r2SCAN run on C40 NbSi2, yttrium dissolved at low concentration (remark: it replaces Nb; with a chemical potential of -1.61 eV for the replaced atom) finished: solution energy E_sol (elemental solute reference) = 0.34 eV
r2SCAN run on Na2Tl (C2221) finished: R(450 nm) = 69 %, R(550 nm) = 67 %, R(633 nm) = 66 %, R(650 nm) = 65 %
r2SCAN run on Ti3AlCN (P-3m1) (remark: metallic, and in good metals electrons carry most of the heat) finished: electronic heat conductivity λe at 300 K by the Wiedemann–Franz–Lorenz law = 15 W/(m K), bulk modulus divided by modulus of rigidity = 1.30, longitudinal sound velocity vL = 9.01 km/s, sound velocity vT (shear mode) = 5.55 km/s, Debye velocity = 6.12 km/s, Debye temperature (ΘD) = 790 K, minimum lattice thermal conductivity = 2.1 W/(m K) [lab value: Ti3AlCN (312 MAX phase, P63/mmc): longitudinal speed of sound = 9092 m/s; Ti3AlCN (alloy, P63/mmc): transverse speed of sound = 5.514 km/s (99% dense, resonant ultrasound spectroscopy), Debye temperature = 685 K (calorimetric, low-temperature specific heat)]
HSE06 run on SrMn3As3O12 (Imma) finished: theoretical lowest direct bandgap = 1.69 eV
r2SCAN run on BiGaPd5 (P4/mmm) finished: rigidity modulus = 48 GPa, elastic modulus = 130 GPa
r2SCAN run on In8Cu (I4/mmm) finished: density of electronic states at εF = 0.40 per eV per atom
r2SCAN run on CuPdLaGe2 (I-4m2) finished: transition temperature Tc calculated with μ* set to 0.10 = 0.46 K, transition temperature Tc calculated with μ* set to 0.16 = 0.00 K
r2SCAN with HSE06 band edges run on La4SiO8 (Pnma), As(Si), in the growth that favours it most finished: formation energy with the Fermi level at midgap = 0.41 eV
r2SCAN+rVV10 run on RuPbAg2Cl8 (P-1) finished: max. atomic-sphere spin moment ms = 1.11 μB
r2SCAN run on Rb4FrF5 (C2/m) finished: convex hull distance ΔE_hull = 10 meV/atom, mass density = 4.62 g/cm³, ΔEf with SOC = -2.840 eV/atom
r2SCAN run on CuIrNi2Sc4 (R-3m) finished: density of electronic states at εF = 0.56 per eV per atom
r2SCAN+U run on LaMn3Cr4O12 (Im-3), at 300 K finished: phonon thermal conductivity of the isotopically pure crystal = 18 W/(m K), volumetric heat capacity at constant volume = 3.01 MJ/(m³ K), heat-capacity-weighted anharmonic linewidth (% of frequency) = 0.97, cubic-to-harmonic force ratio in percent at classical thermal displacements = 13
HSE06 run on Ag2SnSb (C2/m) finished: theoretical band gap including spin-orbit coupling = 0.00 eV
r2SCAN run on GaY3C (Pm-3m), (210) surface, top layer YGa, then Y2C and, on the other side, top layer Y2C, then YGa finished: average surface energy of the two slab faces = 1.44 J m⁻², mean direction-averaged surface stress (tensile positive) = 1.0 N/m
r2SCAN run on HoPrRb2O4 (P2/m) finished: electron mass 5° off the [10−1] direction = 0.51 m_0, electron mass 12° off the [101] direction = 0.70 m_0, electron effective mass along [010] = 0.72 m_0
r2SCAN+rVV10 run on AgZn2AlTe4 (I-42m), (101) surface, ending in half a plane of Ag over Te, from the bulk band edges finished: conduction band minimum below the vacuum level = 3.70 eV
r2SCAN with HSE06 band edges run on SrCa(CO3)2 (Pmc21), N on O's site, site 4c at 0.21 0.49 0.04, in the growth that favours it most (remark: further charges may be stable) finished: formation energy with the Fermi level at midgap = 2.03 eV
r2SCAN run on Ti2Sc2CSb2 (I4/mmm) finished: electric field gradient Vzz at Sc = -4.70 ×10²¹ V/m², Sc quadrupolar asymmetry parameter ηQ = 0.01, magnitude of e²qQ/h at the Sc site = 25.0 MHz, position of the highest-frequency peak in the scandium NQR spectrum = 5.35 MHz, electric field gradient Vzz at Ti = -11.8 ×10²¹ V/m², Ti quadrupolar asymmetry parameter ηQ = 0.17
Eliashberg theory (on r2SCAN's linear response, with PBEsol's spin-orbit correction) run on PdAs2Te2 (R-3m), spin-orbit: if heavy finished: Tc (isotropic Migdal–Eliashberg) = 3.7 K, r2SCAN superconducting critical temperature from the anisotropic Eliashberg equations with any spin–orbit coupling (SOC) correction applied = 4.0 K, electron-phonon coupling constant λ = 0.74, logarithmic average phonon frequency ω_log in r2SCAN, including any spin-orbit correction = 11.1 meV, γ (r2SCAN, with SOC correction if any) = 9.80 mJ/(mol K²), London magnetic penetration depth of the defect-free crystal (r2SCAN plus any SOC correction) = 72 nm
r2SCAN+rVV10 run on Ag2S (P4/nmm) finished: convex hull distance ΔE_hull = 34 meV/atom, crystal binding energy relative to isolated atoms = 3.21 eV/atom, mass density = 6.37 g/cm³ [lab value: Ag2S (P21/c): cohesive energy = 3.03 eV per atom (heats of formation); Ag2S (argentite/acanthite): density = 7.3 g/cm³]
r2SCAN+rVV10 run on SrGa4(112)/CdTe(110) finished: closest atomic contact across the interface = 2.59 angstrom, interface dipole (ID) = -0.88 eV
r2SCAN run on La3Ga3Al2SnO14 (P321) finished: electric field gradient Vzz at Sn = -3.83 ×10²¹ V/m², Sn quadrupolar asymmetry parameter ηQ = 0.00
r2SCAN run on LiPN2 (I-42d) finished: convex hull distance ΔE_hull = 0.0 meV/atom, crystal binding energy relative to isolated atoms = 4.60 eV/atom, mass density = 2.95 g/cm³
r2SCAN+SOC run on Cs2SnSe3 (C2/m), electrons finished: 600 K Seebeck coefficient when doped to 1e+18 carriers per cubic centimeter = -683 uV/K, 600 K Seebeck coefficient when doped to 1e+19 carriers per cubic centimeter = -485 uV/K, 600 K Seebeck coefficient when doped to 1e+20 carriers per cubic centimeter = -290 uV/K, 600 K Seebeck coefficient when doped to 1e+21 carriers per cubic centimeter = -110 uV/K
r2SCAN with HSE06 band edges run on 2H-CuScO2 (P63/mmc), interstitial H finished: no-phonon line energy for hole trapping by the defect in charge state -1 = 2.08 eV, reorganization energy for hole capture by the q = -1 defect = 0.44 eV, avg. phonon energy (h⁺ capture at q = -1) = 70 meV, classical NMP hole-capture barrier (initial charge state -1) = 1.55 eV, peak emission energy Eem for hole capture at charge -1 (if radiative) = 1.64 eV, photoluminescence linewidth at 300 K for recombination of a valence-band hole with the defect in charge state -1 = 0.44 eV
r2SCAN run on Ti2NH (P3m1) finished: intraband plasma frequency = 3.52 eV, root-mean-square Fermi velocity = 4.29 ×10⁵ m/s, ρλ = 18.6 ×10⁻¹⁶ Ω m², minimum unscreened plasma frequency = 3.39 eV, maximum plasma frequency = 3.75 eV, product of resistivity and electron mean free path along the most favourable axis = 16.8 ×10⁻¹⁶ Ω m²
r2SCAN+rVV10 run on La5S6 (C2/m) finished: interband contribution to ε2 at 0.5 eV = 3.6, interband contribution to ε2 at 0.75 eV = 15, interband contribution to ε2 at 1 eV = 5.8, interband contribution to ε2 at 1.25 eV = 2.5, interband contribution to ε2 at 1.5 eV = 1.5, interband contribution to ε2 at 2 eV = 1.2
r2SCAN+rVV10 run on Y2NBrCl2 (C2/m) finished: b-axis hole effective mass = 0.95 m_0
r2SCAN run on Mn13Er10C18 (I-43m) finished: 5d-projected local density of states at the Fermi level per eV per erbium atom = 0.10, 3d-projected local density of states at the Fermi level per eV per manganese atom = 0.26, 2p-projected local density of states at the Fermi level per eV per carbon atom = 0.055
r2SCAN+SOC run on PaGa2KBr8 (P2/m) finished: spin splitting of the valence band = 0.00 meV, VB spin-splitting coefficient α = 0.00 eV Å, CB spin splitting = 0.00 meV, spin-splitting coefficient αCB = 0.00 eV Å
r2SCAN run on InAu2Pd8 (C2/m) finished: ρλ product along the least favorable axis = 15.1 ×10⁻¹⁶ Ω m²
TASK run on Be2MgP2 (P-3m1) finished: theoretical Eg,dir^TASK − Eg,fund^TASK = 1.75 eV